Simulation summary

At the HISS level, C₆H₄N₂O₄ (P2₁/c, #14) (at 3 GPa) shows a calculated energy band gap of 3.5 eV.
According to rMS-RPBEl, Cu₂Ag (I4/mmm, #139) has a calculated energy band gap of 0.0 eV.
At the r²SCAN+rVV10 level, Lu2RuIr (Fm-3m) shows a calculated energy band gap of 0.0 eV.
At the HSE level, Cs₂TiPo₃O₁₂ (R-3m, #166) shows a calculated energy band gap of 1.5 eV.
According to DD-r²SCANH with spin-orbit coupling, double perovskite Ba₂YSbO₆ has a calculated energy band gap of 7.0 eV.
According to DD-r²SCANH with spin-orbit coupling, In₆Ga₂SeS₇ (R3m, #160) has a calculated energy band gap of 2.1 eV.
At the HSE level, Ca₃Sc₄O₉ (R3, #146) shows a calculated energy band gap of 6.0 eV.
When unstrained ZrO2 (tetragonal, P42/nmc) is measured, the band gap is 5.8 eV. At the HSEsol level, ZrO2 (P42/nmc) (+2.25% shear strain between [001] and [110]) shows a calculated energy band gap of 5.7 eV.
According to HSE, ZnNb₆S₈ (P-3, #147) has a calculated energy band gap of 0.0 eV.
According to PBEsol+DMFT, inverse Heusler Mn₂CoAl has a calculated energy band gap of 0.0 eV.
At the r²SCAN+D3(BJ) level, Ti₃NbS₈ (P-3m1, #164) shows a calculated energy band gap of 0.0 eV.
When bulk V5Si3 (I4/mcm) is measured, the band gap is 0 eV (metallic, no gap). At the HSE level, the tetragonal pentavanadium trisilicide(101) surface (6.3 Å film) shows a calculated energy band gap of 0.0 eV.
According to HSE, W₂P (I4/mcm, #140) (on the lattice of W2B) has a calculated energy band gap of 0.0 eV.
At the HSE level, LiLa5Si4ON10 (P1) shows a calculated energy band gap of 3.4 eV.
As measured, Lu2S3 (R-3c) has a band gap of 3.2 eV. At the HSE level, Lu₂S₃ (lutetium sesquisulfide) (Fddd, #70) shows a calculated energy band gap of 2.6 eV.
At the GW (G0W0@r²SCAN) level, MgBeSe₂ (I-42d, #122) shows a calculated energy band gap of 4.5 eV.